1. NbWC (niobium tungsten carbide) (No. 129): SevenNet-0 (machine-learned potential) softest optical mode frequency at q = 0 (negative if unstable) 104.4 cm-1
2. PtC$_{2}$N$_{2}$ (No. 38): DFT (r2SCAN) theoretical density 4.56 g/cm³, atomisation energy per atom 5.90 eV per atom
3. Eu$_{2}$NbMoN$_{4}$ (europium niobium molybdenum nitride) (No. 10): DFT (PBE) theoretical density 9.05 g/cm³, decomposition energy (negative if stable) 59 meV/atom, atomisation energy per atom 5.73 eV per atom, DOS at E$_{F}$ 0.59 per eV per atom
4. L12 In$_{3}$Sc: DFT (PBEsol) (remark: doubtful) average band velocity magnitude at E$_{F}$ 5.940 10⁵ m/s
5. Ba2BiNbO6 (P4/mmm): SevenNet-0 (machine-learned potential) cell volume per atom 16.3 Å3/atom
6. MgGeN2 (R3m): PBE0@PBE computed lowest direct bandgap 2.115 eV [expt.: MgGeN2 (Pna21): band gap = 4.28 eV (film, optical transmittance)]
7. RhTe$_{3}$ (rhodium telluride) (No. 58): r²SCAN+D4 cell volume per atom 25.8 Å3/atom
8. CoB (cobalt boride) (No. 62): DFT (LDA) cell volume per atom 7.4 Å3/atom [expt.: volume = 7.86 Å³/atom (diffraction)]
9. CaAu2F12 (P-4m2): r²SCAN+rVV10 theoretical density 4.70 g/cm³, decomposition energy (negative if stable) 34 meV/atom, atomisation energy per atom 3.03 eV per atom
10. Mg$_{2}$NiH$_{4}$ (magnesium nickel hydride) (No. 114): DFT (r2SCAN) ΔE$_{f}$ -0.27 eV per atom
11. HgGaO$_{2}$ (mercury gallium oxide) (No. 194): DFT (PBEsol) computed band-gap energy 0.00 eV
12. NiB (nickel boride) (No. 63): DFT (PBEsol) cell volume per atom 7.8 Å3/atom [expt.: volume = 8.02 Å³/atom (diffraction)]
13. Cs$_{2}$MgMn$_{4}$Sb$_{4}$ (cesium magnesium manganese antimonide) (No. 38): DFT (r2SCAN) magnetic moment 0.00 μB/atom
14. LaAuSn intermetallic (No. 186): DFT (r2SCAN) magnetic moment 0.00 μB/atom
15. NbCoAl intermetallic (No. 63): DFT (r2SCAN) ΔE$_{f}$ -0.37 eV per atom
16. PrRh2Si2 (I4/mmm), (105) surface: DFT (r2SCAN) specific surface energy 1.61 J/m²